DFT results

DFT (r2SCAN) gives KAuH2 (Immm) an average volume per atom of 18.8 Å^3/atom.

As measured, GeS (Pnma) has a volume of 20.48 Å³/atom (diffraction). hybrid DFT (HSE06) gives cubic germanium monosulfide (Fm-3m) an average volume per atom of 19.7 Å^3/atom.

As measured, unstrained Nb3Ir (Pm-3n) has a volume of 16.92 Å³/atom (diffraction). rMS-RPBEl gives A15 Nb3Ir (ε_biax = -2.4% in the (111) plane) an average volume per atom of 16.5 Å^3/atom.

DFT (r2SCAN) gives Pd3Pt5 (P4/mmm) an average volume per atom of 15.1 Å^3/atom.

DFT (r2SCAN) predicts that Na2Pb3HfS6 (C2/m) has an average volume per atom of 23.9 Å^3/atom.

r2SCAN+U gives KLaPuCl6 (P-31c) an average volume per atom of 34.5 Å^3/atom.

Measurements on unstrained Ca2SiO4 (P21/c) find a volume of 14.02 Å³/atom (298 K, diffraction). rigid-ion Morse (force field) predicts that K2NiF4-type dicalcium silicate (I4/mmm) (uniaxial strain ε = +2.4% along [110]) has an average volume per atom of 11.1 Å^3/atom.

DFT (r2SCAN) gives Ti4VGe3 (I4/mcm) (uniaxial strain ε = -1.2% along [110]) an average volume per atom of 15.3 Å^3/atom.

PET-OMAD-S (machine-learned potential) predicts that Au2AgIn2Sn (P-4m2) (-1.5% biaxial strain in the (001) plane) has an average volume per atom of 22.5 Å^3/atom.

DFT (r2SCAN) predicts that ZrFe4Si2 (Pnnm) has an average volume per atom of 13.4 Å^3/atom.

DFT (r2SCAN) gives LiCa3RuO6 (R-3c) an average volume per atom of 11.9 Å^3/atom.

Measurements on CdTiO3 (Pm-3m) find a volume of 10.55 Å³/atom (diffraction). DFT (LDA) predicts that cubic perovskite cadmium titanate has an average volume per atom of 11.0 Å^3/atom.

PET-OMat-S (machine-learned potential) gives ordered Hg0.6Zn0.4S (I-4m2) (uniaxial strain ε = +1% along [001]) an average volume per atom of 24.1 Å^3/atom.

Experiment gives BaZnFeF7 (P21/c) a volume of 13.37 Å³/atom (293 K, diffraction). r2SCAN+U predicts that BaZnFeF7 (P21/c) has an average volume per atom of 13.2 Å^3/atom.

DFT (r2SCAN) predicts that V8Rh (I4/mmm) has an average volume per atom of 13.2 Å^3/atom.

r2SCAN+U predicts that Rb4U3NpO12 (I4/mmm) has an average volume per atom of 16.3 Å^3/atom.